AlAu2, film, in (110) orientation,, about 8 Å thick, with In for the outermost Al / HSEsol / near-Fermi-level density of states (DOS, window half-width ≈ 0.2 eV): 0.301 states/eV per atom
rhombohedral SbB4P3As2 (space group #160), at 6 GPa / DFT (LDA) / near-Fermi-level density of states (DOS, window half-width ≈ 0.2 eV): 0.105 states/eV per atom
monoclinic PtTaGe (space group #11) / DFT-PBEsol / near-Fermi-level density of states (DOS, window half-width ≈ 0.2 eV): 0.372 states/eV per atom / Voigt–Reuss–Hill shear modulus: 76.06 GPa / modulus of elasticity (Hill average): 202.5 GPa / VRH Poisson's ratio: 0.331 / longitudinal wave speed cL in a polycrystal: 4.393 km s⁻¹ / transverse elastic wave velocity in the polycrystal: 2.209 km s⁻¹
tetragonal Al2NiPt (space group #119) / DFT (LDA) / near-Fermi-level density of states (DOS, window half-width ≈ 0.2 eV): 0.244 states/eV per atom / average band velocity magnitude at EF: 7.617 10⁵ m/s
Sn7Au2Ni4, film, in (001) orientation,, about 8 Å thick (on the ordered crystal's own axes), with Si for the outermost Sn / HSEsol / near-Fermi-level density of states (DOS, window half-width ≈ 0.2 eV): 0.417 states/eV per atom
SrNb2Au2 (space group I4/mmm) / AM05 / near-Fermi-level density of states (DOS, window half-width ≈ 0.2 eV): 1.001 states/eV per atom
Cu8Si (space group I4/mmm) / MS-B86bl (remark: doubtful: the k-mesh, or the interpolation on it, may be too coarse) / near-Fermi-level density of states (DOS, window half-width ≈ 0.2 eV): 0.269 states/eV per atom
L12 CrPt3 (space group Pm-3m), +1.5% biaxial strain in the (110) plane / DFT-r2SCAN / near-Fermi-level density of states (DOS, window half-width ≈ 0.2 eV): 1.195 states/eV per atom / average band velocity magnitude at EF: 3.364 10⁵ m/s / spin polarization around the Fermi energy: 51.02 % / largest on-site spin moment: 2.955 μB; vs measured: unstrained CrPt3 (Pm-3m): ordered moment = 2.22 μB (for Cr, 300 K, ordered alloy)
vulcanite CuTe (space group Pmmn) / optB88-vdW (remark: doubtful) / near-Fermi-level density of states (DOS, window half-width ≈ 0.2 eV): 0.431 states/eV per atom
trigonal ordered Ti1.5Hf1.5C2 (space group #156) / DFT (LDA) / near-Fermi-level density of states (DOS, window half-width ≈ 0.2 eV): 0.411 states/eV per atom
hexagonal Y3Ca (space group #194) / DFT-HSE06 / near-Fermi-level density of states (DOS, window half-width ≈ 0.2 eV): 1.849 states/eV per atom
NaCl-type ErP, +1.2% biaxial strain in the (110) plane / DFT-PBEsol (remark: not the ground state) / near-Fermi-level density of states (DOS, window half-width ≈ 0.2 eV): 2.906 states/eV per atom / average band velocity magnitude at EF: 0.817 10⁵ m/s / spin polarization around the Fermi energy: -89.81 % / largest on-site spin moment: 2.682 μB / E_strain: -30.67 meV per atom / mean in-plane normal stress in the tension-positive convention: 1.531 GPa; vs measured: unstrained ErP (Fm-3m): ordered moment = 5.7 μB (for Er)
hexagonal Mn3Ge (space group #194), +2.4% biaxial strain in the (0001) plane / r²SCAN-L / near-Fermi-level density of states (DOS, window half-width ≈ 0.2 eV): 0.686 states/eV per atom / spin polarization around the Fermi energy: -6.04 % / largest on-site spin moment: 3.315 μB; vs measured: unstrained Mn3Ge (hexagonal, breathing kagome, P63/mmc): ordered moment = 2.2 μB (for Mn, 10 K, polarized neutron diffraction)
LaAg2Si2 (space group I4/mmm) / DFT-r2SCAN / near-Fermi-level density of states (DOS, window half-width ≈ 0.2 eV): 0.247 states/eV per atom
TiWAl (space group I4mm) / vdW-DF2 / near-Fermi-level density of states (DOS, window half-width ≈ 0.2 eV): 1.137 states/eV per atom / average band velocity magnitude at EF: 2.165 10⁵ m/s
antiperovskite ZnNi3C, +1.6% biaxial strain in the (001) plane, other dimensions held / SCAN / near-Fermi-level density of states (DOS, window half-width ≈ 0.2 eV): 0.928 states/eV per atom